Simulation summary

Formula; Space group; System; Functional; Remark; Result; measured
Ta3NbCr2; P4/mmm; -; PBEsol; -; lowest Γ-point phonon frequency excluding acoustic modes (imaginary reported as negative) 54.10 cm⁻¹; -
Cs₂Mg₃VF₁₂; C2/m; -; r2SCAN+U; -; net magnetization 0.1 μB per atom; -
C9H8BrNO2; P-1; at 6 GPa; rVV10; -; hole effective mass (harmonic mean over directions) 0.782 m_e; -
BaNi₂Zn; Pmma; -; r2SCAN; -; cell volume per atom 20 Å³/atom; -
BaSrAg2SbAs; C2/m; -; PBEsol; doubtful: it relaxed to a cell whose proportions differ from the given one's by over 8%; formation energy from the elements -0.8 eV/atom; -
ordered Na₀.₆₂₅Li₀.₃₇₅Br; R3̄m; -; r2SCAN; -; "E_above_hull 15 meV atom⁻¹; atomisation energy per atom 3.07 eV/atom; calculated density 3.33 g/cm^3"; -
LiPb2NpTe4; P2/m; -; r2SCAN+rVV10; -; "atomisation energy per atom 3.70 eV/atom; calculated density 7.50 g/cm^3; ΔE_f with SOC -0.775 eV/atom"; -
ZrAuZn; P6̄m2; -; r2SCAN; -; B_0 132 GPa; -
2D heterostructure MgI₂/GaS; -; -; r2SCAN+rVV10; -; "binding energy per unit area 10.3 meV/Å^2; interfacial distance 3.66 Å; interface dipole -0.0353 eV"; -
12R-Cs₂NaCrF₆; -; -; r2SCAN+U; -; net magnetization 0.3 μB per atom; -
Rb₃ZnH₅; I4/mcm; free holes; r2SCAN with spin–orbit coupling; -; "Seebeck coefficient α for a doping density of 1e+18/cm³ at 900 K 664 uV/K; Seebeck coefficient α for a doping density of 1e+19/cm³ at 900 K 466 uV/K; Seebeck coefficient α for a doping density of 1e+20/cm³ at 900 K 272 uV/K; Seebeck coefficient α for a doping density of 1e+21/cm³ at 900 K 102 uV/K"; -
Y₃O₄Br; Cmcm; chlorine replacing oxygen (Cl(O)), Wyckoff position 4c at (0, 0.57, 0.25); r2SCAN with HSE06 band edges; further charges may be stable; "ZPL position for hole capture by a center of charge 0 4.87 eV; lattice relaxation energy for hole capture by the 0 charge state 1.32 eV; photoluminescence peak energy for radiative recombination of a valence-band hole with the defect in charge state 0 3.54 eV; spectral width of the emission at T = 300 K (h⁺ capture, initial q = 0) 0.66 eV"; -
LiNbIrAl; F4̄3m; -; r2SCAN; -; formation energy from the elements -0.7 eV/atom; -
ordered Hf₀.₅Zr₀.₅; Pmma; -; r2SCAN; -; "absolute value of the nuclear quadrupole coupling constant of zirconium 20.2 MHz; highest NQR transition frequency for Zr 6.02 MHz"; -
ordered HfTa₀.₅Nb₀.₅Ge; Immm; -; r2SCAN; -; "bare Drude plasma energy 4.43 eV; minimum unscreened plasma energy over polarizations 3.88 eV; first (lowest) plasmon energy 19.37 eV; solar-weighted absorptance of an optically thick sample 44 %; luminous transmittance T_lum for a 10 nm thin film 21 %; hyperbolic bandwidth 0.00 eV"; -
Co₂Cu₃Pd₃; Pmmm; superlattice with a 1 + 1 repeat; PBEsol+DMFT; -; "maximum long-time d-shell magnetic moment in the paramagnetic phase 1.886 μ_B; maximum equal-time d-shell moment 1.979 μ_B"; -
Li₇CrN₄; P4₂/nmc; -; r2SCAN; -; "E_above_hull 0.0 meV atom⁻¹; atomisation energy per atom 3.54 eV/atom; calculated density 2.42 g/cm^3"; -
B₆C; R3̄m; free holes; r2SCAN with spin–orbit coupling; The undoped crystal's own electrons and holes change the coefficient by 10 μV/K or more up to 10²¹ per cm³ at 300 K, up to 10²¹ at 600 K and up to 10²¹ at 900 K, and the second set's often at heavier doping and lower temperature too. Those values hang on the overlap, and on giving electrons and holes the same relaxation time. r2SCAN can close a real gap; "(S²σ/τ)_max at T = 300 K 22 ×10¹⁰ W/(m K² s); (S²σ/τ)_max at T = 600 K 34 ×10¹⁰ W/(m K² s); (S²σ/τ)_max at T = 900 K 33 ×10¹⁰ W/(m K² s)"; -
LaBi₃S₆; P2₁/m; -; r2SCAN with spin–orbit coupling; -; r2SCAN+SOC band gap 1.00 eV; -
Li₃RhNp₂Se₆; C2/m; -; r2SCAN shifted to the HSE06 gap; -; "n (E ∥ b, λ = 589 nm) 2.53; n (λ = 589 nm, E nearly ⊥ bc) 2.67; refractive index at 589 nm at 3° to the c axis 2.73"; -
amorphous Al46Zr30Si15Hf9 oxide; -; -; r2SCAN+rVV10; a learned potential made the glass; mass density (ρ) 4.50 g/cm^3; -
CO2; Pa-3; -; LDA; -; cell volume per atom 12 Å³/atom; volume = 14.82 Å³/atom (150 K, diffraction)
CuGa₅Te₈; P4̄2m; T = 300 K; r2SCAN+rVV10; -; "frequency at which the normalised accumulated lattice thermal conductivity for 100 nm crystallites reaches 50% 42 cm⁻¹; frequency at which the normalised accumulated lattice thermal conductivity for 100 nm crystallites reaches 90% 74 cm⁻¹"; -
Ca₃Au₂Bi₂; Cmmm; -; r2SCAN+rVV10; -; N(E_F) with SOC 0.27 per eV per atom; -